D022 VPt3: theory against experiment

Net moment
- calculated, rev-vdW-DF2: 0.131 μB/atom
- calculated, r²SCAN0: 0.312 μB/atom
- calculated, AM05+SOC: 0.115 μB/atom
- calculated, LDA+SOC: 0.068 μB/atom
- calculated, optB88-vdW: 0.15 μB/atom
- calculated, LDA: 0.023 μB/atom
- calculated, HSE06+D3: 0.287 μB/atom
- calculated, PBEsol: 0.116 μB/atom
- calculated, PBE: 0.141 μB/atom
- calculated, MS-PBEl: 0.242 μB/atom
- calculated, HSE06: 0.304 μB/atom
- calculated, r2SCAN: 0.248 μB/atom
- calculated, HISS: 0.307 μB/atom
- calculated, PBE0: 0.28 μB/atom
- measured: 0.025 μB (saturation moment per atom, 4.2 K, high-field magnetization to 150 kOe)

Lattice constant a
- calculated, PBE0: 3.88 Å
- calculated, OFR2: 3.842 Å
- calculated, r2SCAN: 3.861 Å
- calculated, vdW-DF2: 4.004 Å
- calculated, MS2: 3.832 Å
- calculated, PBEsol: 3.84 Å
- calculated, HSE06: 3.885 Å
- calculated, rVV10: 3.927 Å
- calculated, r²SCAN+D4: 3.851 Å
- calculated, HSEsol: 3.844 Å
- calculated, r²SCAN+D3: 3.843 Å
- calculated, SCAN: 3.826 Å
- calculated, PBE: 3.887 Å
- calculated, LDA: 3.818 Å
- measured: 3.839 Å (diffraction)
- measured: 3.861 Å (diffraction)
- measured: 3.86 Å (TiAl3 type (DO22))
- measured: 3.846 Å

Formation energy
- calculated, revPBE: -0.464 eV/atom
- calculated, OFR2: -0.483 eV/atom
- calculated, vdW-DF2: -0.405 eV/atom
- calculated, r2SCAN: -0.519 eV/atom
- calculated, LDA: -0.475 eV/atom
- calculated, BLYP: -0.452 eV/atom
- calculated, PET-OMATPES (a learned potential that was trained on r²SCAN), at its own relaxed structure and not DFT's: -0.517 eV/atom
- calculated, PBEsol: -0.474 eV/atom
- calculated, MACE-MPA-0 (machine-learned potential): -0.456 eV/atom
- calculated, HSE06: -0.619 eV/atom
- calculated, SCAN+rVV10: -0.625 eV/atom
- calculated, MS2: -0.512 eV/atom
- calculated, PBE: -0.463 eV/atom
- calculated, optPBE-vdW: -0.451 eV/atom
- measured: -110 kJ/mol, or -0.284 eV/atom (formation enthalpy, direct synthesis calorimetry at 1473 K)

Volume
- calculated, PET-OMATPES (a learned potential that was trained on r²SCAN), at its own relaxed structure and not DFT's: 14.76 Å³/atom
- calculated, SCAN: 14.4 Å³/atom
- calculated, MACE-MPA-0 (a learned potential that was trained on PBE), at its own relaxed structure and not DFT's: 14.97 Å³/atom
- calculated, HSE06: 14.86 Å³/atom
- calculated, r²SCAN+D4: 14.63 Å³/atom
- calculated, PBE: 14.97 Å³/atom
- calculated, PBE0: 14.86 Å³/atom
- calculated, LAK: 15.33 Å³/atom
- calculated, revPBE+D3: 14.24 Å³/atom
- calculated, SCAN+rVV10: 14.15 Å³/atom
- calculated, MEAM (force field): 14.49 Å³/atom
- calculated, rev-vdW-DF2: 14.74 Å³/atom
- calculated, PBEsol: 14.4 Å³/atom
- calculated, r2SCAN: 14.74 Å³/atom
- measured: 14.58 Å³/atom (diffraction)

Lattice constant c
- calculated, LDA: 7.743 Å
- calculated, r2SCAN: 7.904 Å
- calculated, HSEsol: 7.813 Å
- calculated, RPBE: 7.98 Å
- calculated, BLYP: 8.083 Å
- calculated, HSE06: 7.886 Å
- calculated, r²SCANh: 7.94 Å
- calculated, PBEsol: 7.812 Å
- calculated, BEEF-vdW: 7.982 Å
- calculated, revTPSS: 7.83 Å
- calculated, PBE0: 7.896 Å
- calculated, PBE: 7.919 Å
- calculated, MS2: 7.861 Å
- calculated, r²SCAN+D3: 7.867 Å
- measured: 7.796 Å (diffraction)
- measured: 7.824 Å (diffraction)